Simulation summary

RhNiZnGa intermetallic [#216] (+2.4% biaxial strain parallel to (110)) was studied in HSE06, where its cell volume per atom equals 13.0 Å³ per atom. Within PBEsol, hexagonal Gd2O3 (+1.5% biaxial strain parallel to (10-10)) is found to have a cell volume per atom of 14.1 Å³ per atom. Experiment gives unstrained Gd2O3 (Ia-3) a volume of 15.80 Å³/atom (293 K, diffraction). Within r2SCAN, Zr3Fe8Si (zirconium iron silicide) [#160] is found to have a cell volume per atom of 14.2 Å³ per atom. Cs5AgI4 [I4/mmm] was studied in r²SCAN-L, where its cell volume per atom equals 57.4 Å³ per atom.